According to DFT (PBEsol), Cd3SbClI2 in No. 6 has a lowest zone-centre optic mode frequency (negative when imaginary) of 22.60 1/cm.
At the Stillinger-Weber (force field) level, CdHgZn3Se5 in No. 44 shows a lowest zone-centre optic mode frequency (negative when imaginary) of 42.31 1/cm.
According to r²SCAN+D3(BJ), CaAgSeCl in R-3m (-1.5% biaxial strain in the (0001) plane) has a lowest zone-centre optic mode frequency (negative when imaginary) of 51.60 1/cm.
At the PET-MAD-S 1.6 (machine-learned potential) level, MgGeAs2 in No. 33 shows a lowest zone-centre optic mode frequency (negative when imaginary) of 56.47 1/cm.
According to hybrid DFT (HSE06), Cd4Bi in P-3m1 has a lowest zone-centre optic mode frequency (negative when imaginary) of 13.15 1/cm.
According to hybrid DFT (HSE06), Sc2ZrZn in No. 123 has a lowest zone-centre optic mode frequency (negative when imaginary) of 119.5 1/cm.
At the MACE-MPA-0 (machine-learned potential) level, K2InGaS4 in No. 82 shows a lowest zone-centre optic mode frequency (negative when imaginary) of 52.51 1/cm.
According to DFT (PBEsol), MgCd5S6 in No. 8 (-1.2% equibiaxial strain in (010)) has a lowest zone-centre optic mode frequency (negative when imaginary) of 41.19 1/cm, an average ε_∞ of 5.862 and a mean long-wavelength refractive index of 2.421.
According to DFT (LDA), GeClBr in No. 12 has a lowest zone-centre optic mode frequency (negative when imaginary) of 59.26 1/cm.
At the DFT (r2SCAN) level, Mg3ZnTe4 in No. 215 (+1.5% equibiaxial strain in (111)) shows a lowest zone-centre optic mode frequency (negative when imaginary) of 59.67 1/cm, an average ε_∞ of 5.572, a mean long-wavelength refractive index of 2.361 and a refractive index difference n_e − n_o of -0.012.
According to PET-OMAD-S (machine-learned potential), Ba2AgAuO4 in No. 12 (under +2.25% shear between [100] and [001]) has a lowest zone-centre optic mode frequency (negative when imaginary) of 30.22 1/cm.
At the DFT (PBEsol) level, CaAl2Si2-type BaCd2As2 in P-3m1 (at 2 GPa) shows a lowest zone-centre optic mode frequency (negative when imaginary) of 58.24 1/cm, a lattice thermal conductivity (κ_xx + κ_yy + κ_zz)/3 at 300 K of 4.376 W/mK, a κ_L (⊥ c, 300 K) of 4.899 W/mK and a mean κ_lat of the monoisotopic crystal at T = 300 K of 4.422 W/mK. Experimentally, BaCd2As2 (P-3m1) at ambient pressure has a thermal conductivity of 2.83 W/(m K) (polycrystal, 295 K, laser flash).
According to DFT (r2SCAN), HfFe5 in No. 216 has a lowest zone-centre optic mode frequency (negative when imaginary) of 162.9 1/cm.
According to DFT (r2SCAN), Y2AlSi2 in No. 71 ((001) in-plane biaxial strain of +1%, no out-of-plane cell relaxation) has a lowest zone-centre optic mode frequency (negative when imaginary) of 138.8 1/cm.
According to DFT (r2SCAN), Cs2SrCaI2Br4 in No. 139 has a lowest zone-centre optic mode frequency (negative when imaginary) of -30.61 1/cm.
According to PET-OMat-S (machine-learned potential), Hf2InGa in No. 123 has a lowest zone-centre optic mode frequency (negative when imaginary) of 76.51 1/cm.
At the DFT (PBEsol) level, BaCuSi2P3 in No. 11 shows a lowest zone-centre optic mode frequency (negative when imaginary) of 58.77 1/cm.
According to DFT (PBEsol), Zr3HfCN3 in No. 107 has a lowest zone-centre optic mode frequency (negative when imaginary) of 163.6 1/cm, an e-ph resistivity at 300 K (I ∥ ab) of 11.39 uOhm cm, a phonon-limited resistivity along the c axis at 300 K of 20.18 uOhm cm, an e-ph coupling constant of 0.534 and an electron mean free path at 300 K of 7.588 nm.
At the DFT (PBEsol) level, Sr6ZrO8 in No. 225 (P = 4 GPa) shows a lowest zone-centre optic mode frequency (negative when imaginary) of 71.72 1/cm, a lattice thermal conductivity (κ_xx + κ_yy + κ_zz)/3 at 300 K of 6.445 W/mK and a mean κ_lat of the monoisotopic crystal at T = 300 K of 6.466 W/mK.
According to SevenNet-l3i5 (machine-learned potential), Cu2SiS3 in No. 36 has a lowest zone-centre optic mode frequency (negative when imaginary) of 66.61 1/cm.
According to DFT (r2SCAN), CaCu2AgZn2 in No. 164 has a lowest zone-centre optic mode frequency (negative when imaginary) of 85.78 1/cm.
At the DFT (PBEsol) level, BaCu2As2 in No. 129 (under +3.6% shear between [001] and [100]) shows a lowest zone-centre optic mode frequency (negative when imaginary) of 51.98 1/cm.
At the PET-OMat-S (machine-learned potential) level, Er2SbSe in R-3m shows a lowest zone-centre optic mode frequency (negative when imaginary) of 85.35 1/cm.
According to DFT (PBEsol), Zn2Sn2As3Sb in No. 5 has a lowest zone-centre optic mode frequency (negative when imaginary) of 53.75 1/cm.